HSE06 run on orthorhombic K2LiInAs2 [Cmce], point defect C_As, site 8e at 0.25 0.4 0.25 finished: transition level above valence band (+1/0) = 0.17 eV, transition level below conduction band (+1/0) = 1.24 eV, transition level above valence band (0/-1) = 0.76 eV, transition level below conduction band (0/-1) = 0.66 eV
r²SCAN+U run on trigonal BiCo(PO4)2 [P-3m1] finished: electron mass (in the ab plane) = 4.4 m_e, electron mass (along c) = 12 m_e
r2SCAN run on tetragonal Zr2RuIr3Si4 [P-4m2] finished: reflectance (450 nm) = 46 %, reflectance (550 nm) = 51 %, reflectance (633 nm) = 43 %, reflectance (650 nm) = 42 %
r2SCAN run on Cu2CdSiTeS3 [Cm] finished: lattice thermal conductivity along a at 300 K by the Boltzmann equation in r2SCAN = 3.76 W/(m K), lattice thermal conductivity along b at 300 K by the Boltzmann equation in r2SCAN = 3.32 W/(m K), lattice thermal conductivity along c at 300 K by the Boltzmann equation in r2SCAN = 3.40 W/(m K), free path beyond which half of the heat is carried at 300 K by the Boltzmann equation in r2SCAN = 148.1 nm, mean lattice thermal conductivity with one isotope of each element at 300 K by the Boltzmann equation in r2SCAN = 3.43 W/(m K), share of the heat-carrying phonons' scattering that is by four-phonon collisions at 300 K by the Boltzmann equation in r2SCAN = 14.9 %
r2SCAN run on Y2Pd3AgAl4 [P-4m2] finished: computed band gap = 0.0 eV
GAM run on orthorhombic Pd2B [Pnnm], +2.25% biaxial strain in the (001) plane, other dimensions held finished: density of states within about 0.2 eV of the Fermi level = 0.296 states/eV per atom
r²SCAN+rVV10 run on rhombohedral Na3InPu3Se8 [R-3m] finished: states at the Fermi level = 0.57 per eV per atom
r2SCAN run on hexagonal TmAgPb [P-62m] finished: formation energy = -0.4 eV per atom
EV93 run on orthorhombic strontium tin oxide (SrSnO3) [Imma], +1.5% shear strain between [010] and [100] finished: mean electronic relative permittivity = 4.088, long-wavelength refractive index (mean over directions) = 2.022
r²SCAN with HSE06 band edges run on monoclinic Cu2CdSnSe2S2 [C2], point defect Co_Sn, in the growth that favours it most finished: formation energy with Fermi level in mid gap = 1.07 eV
r2SCAN run on monoclinic mercurous sulphate (Hg2SO4) [P2/c] finished: density = 6.98 g/cm³, energy above competing phases = -78 meV/atom, cohesive energy = 3.23 eV/atom
r2SCAN run on rhombohedral BiZnIn2O6 [R3] finished: electron mass (in the ab plane) = 1.9 m_e, electron mass (along c) = 0.93 m_e
r2SCAN run on La2Pd2In [Cmmm] finished: interband ε2 (3 eV) = 12, interband ε2 (5 eV) = 7.4
r²SCAN + spin-orbit coupling run on rhombohedral MgNb3Fe8 [R3m] finished: spin magnetisation = 1.13 T
r²SCANh run on calcite-type gallium orthoborate finished: net magnetic moment = 0.0 μB per atom
r²SCAN+U run on tetragonal NaAgCu2F8 [I-4] finished: field gradient Vzz (Na) = 1.20 ×10²¹ V/m², field gradient's asymmetry (Na) = 0.00, quadrupole coupling size (Na) = 3.03 MHz, highest NQR line (Na) = 1.51 MHz, field gradient Vzz (Ag) = -13.2 ×10²¹ V/m², field gradient's asymmetry (Ag) = 0.00
r2SCAN run on tetragonal La2Ni3As4 [P-4m2] finished: mean interband ε2 from 800 to 2500 nm = 24
r2SCAN run on hexagonal Hf2CTe [P63/mmc] (remark: metallic, and in good metals electrons carry most of the heat) finished: bulk over shear modulus = 1.44, longitudinal sound speed = 4.96 km/s, transverse sound speed = 2.98 km/s, mean sound speed = 3.29 km/s, Debye temperature = 377 K, minimum lattice thermal conductivity = 0.90 W/(m K)
r²SCAN+rVV10 and r²SCAN run on tetragonal Al2BiP [I-42d] finished: hole Frohlich coupling = 0.186, hole polaron binding = 8.7 meV, mean longitudinal polar phonon = 47 meV
r2SCAN run on cubic lanthanum(III) hydride (remark: has imaginary modes; without LO-TO splitting) finished: highest zone-center phonon frequency = 964 cm⁻¹
r²SCAN+rVV10 with HSE06 band edges run on P-3m1 CaCd2Sb2(0001) on P4mm BaTiO3(100) finished: valence offset (film less substrate) = 3.49 eV, conduction offset (film less substrate) = 0.782 eV
revPBE+D3 run on CaCu5-type lanthanum pentanickel [P6/mmm] finished: volume = 14 Å³ per atom [measured: volume = 14.42 Å³/atom (diffraction)]
HSE06 + spin-orbit coupling run on monoclinic Sr2Ag2ZrS5 [C2/m] finished: undoped Seebeck coefficient with scattering by density of states (900 K) = -113 μV/K
r²SCAN+U run on lindgrenite (Cu3Mo2O8(OH)2) finished: quadrupole coupling size (H) = 0.256 MHz, highest NQR line (H) = 0.193 MHz